DFT results

Compound & Symmetry & System & observed & Theory & Remark & Result \\
\hline
Cd5SSe3Te & Cm, No. 8 & - & - & HSE & - & unit-cell parameter a 7.560 Å; lattice constant b 4.365 Å; c 18.03 Å \\
Ba2BiScTi2O9 & Cmmm, No. 65 & - & - & r²SCAN & - & number of electrons in occupied 3d states per Sc atom 1.3; occupied Sc 3d band centre relative to the VBM -2.63 eV; number of electrons in occupied 3d states per Ti atom 2.0; occupied Ti 3d band centre relative to the VBM -3.06 eV; number of electrons in occupied 2p states per O atom 5.0; occupied O 2p band centre relative to the VBM -1.97 eV \\
Y2IrCu3Ge4 & P-4m2 & - & - & r²SCAN & - & bulk elastic modulus 121 GPa \\
MnAl2Te4 & I-4, No. 82 & evaluated at temperature T = 600 K & - & r2SCAN+rVV10 & - & κ_L,a 2.0 W/(m·K); b-axis lattice thermal conductivity 2.0 W/(m·K); c-axis lattice thermal conductivity 2.5 W/(m·K) \\
NiCu5 & Amm2, No. 38 & (010) surface, 7.5 Å slab & - & r²SCAN & - & calculated energy band gap 0.00 eV \\
Mg3N2 & P63/mmc, No. 194 & - & - & LDA & - & volume per atom 12.4 Å³/atom \\
PbSnTe2 & Fd-3m, No. 227 & - & - & r2SCAN+rVV10 & without spin-orbit coupling & calculated energy band gap 0.51 eV \\
BiNbO4 & P-1 & (011) surface, ending in O over O and O, from the bulk band edges & - & r²SCAN & - & valence band maximum below the vacuum level 7.56 eV \\
FeC6Sn2N6 & P-3 & sheet, 1 layer & - & revTPSS & doubtful & hole effective mass (harmonic mean over directions) 2.842 m₀ \\
CuInTe2 & Pm & - & CuInTe2 (I-42d): band gap 0.95 eV & HSE06+D3(BJ) & - & calculated minimum direct band gap 0.882 eV \\
Ta5Nb4Ir & P4/mmm, No. 123 & - & - & r²SCAN & - & N_5d(E_F) of Ta in states/(eV·Ta atom) 0.91; N_4d(E_F) of Nb in states/(eV·Nb atom) 1.08; N_5d(E_F) of Ir in states/(eV·Ir atom) 0.57 \\
W3Al5 & Pmmm, No. 47 & - & - & r²SCAN & - & D(E) averaged from about 0.2 eV below to about 0.2 eV above E_F 0.462 states/eV per atom \\
CrTi3Se8 & R-3m, No. 166 & - & - & r2SCAN+rVV10 & - & average net Bader charge per Cr atom 1.22 e; average net Bader charge per Ti atom 1.70 e; average net Bader charge per Se atom -0.79 e \\
RbMgScCl6 & P-31c, No. 163 & - & - & HSE & - & calculated smallest direct gap 5.80 eV; calculated E_g^SOC 5.77 eV \\
wolframite-type MgMoO4 & P2/c, No. 13 & (110) surface & - & r²SCAN & - & surface energy σ 0.71 J/m2 \\
ordered Cd0.125Zn0.875O & P3m1, No. 156 & - & - & GGA-PBEsol & - & m_e* 0.10 m₀ \\
Cu3ScS3 & R-3, No. 148 & electrons & - & HSE06+SOC & - & thermoelectric power at 900 K and a carrier density of 1e+18 cm⁻³ -756 μV K⁻¹; thermoelectric power at 900 K and a carrier density of 1e+19 cm⁻³ -558 μV K⁻¹; thermoelectric power at 900 K and a carrier density of 1e+20 cm⁻³ -361 μV K⁻¹; thermoelectric power at 900 K and a carrier density of 1e+21 cm⁻³ -172 μV K⁻¹ \\
CdZn4SSe4 & I-4m2, No. 119 & - & - & GGA-PBEsol & - & volume per atom 22.8 Å³/atom \\
film of AlB2-type YSi2(10-10) on RuP2(101) & - & - & - & r2SCAN+rVV10 & this method failed a lab check: work of separation & work of separation (WoS) 2.52 J/m2 \\
ScWF6 & Fm-3m & neutral H interstitial, 32-atom cell, from the pure elements & - & GGA-PBEsol & - & formation enthalpy 2.03 eV \\
TlCaRhF6 & Imma & - & - & HSE & - & calculated energy band gap 3.52 eV \\
CsKIn2F6 & Pmn21 & - & - & HSE & - & calculated energy band gap 4.31 eV \\
ZnCrF6 & R-3, No. 148 & - & - & HSE & - & lowest optical phonon frequency at Γ (imaginary shown as negative) 90.68 cm^-1 \\
Cr & Im-3m & - & - & r2SCAN0 & in its own antiferromagnetic order & magnetic moment 0.00 Bohr magnetons per atom \\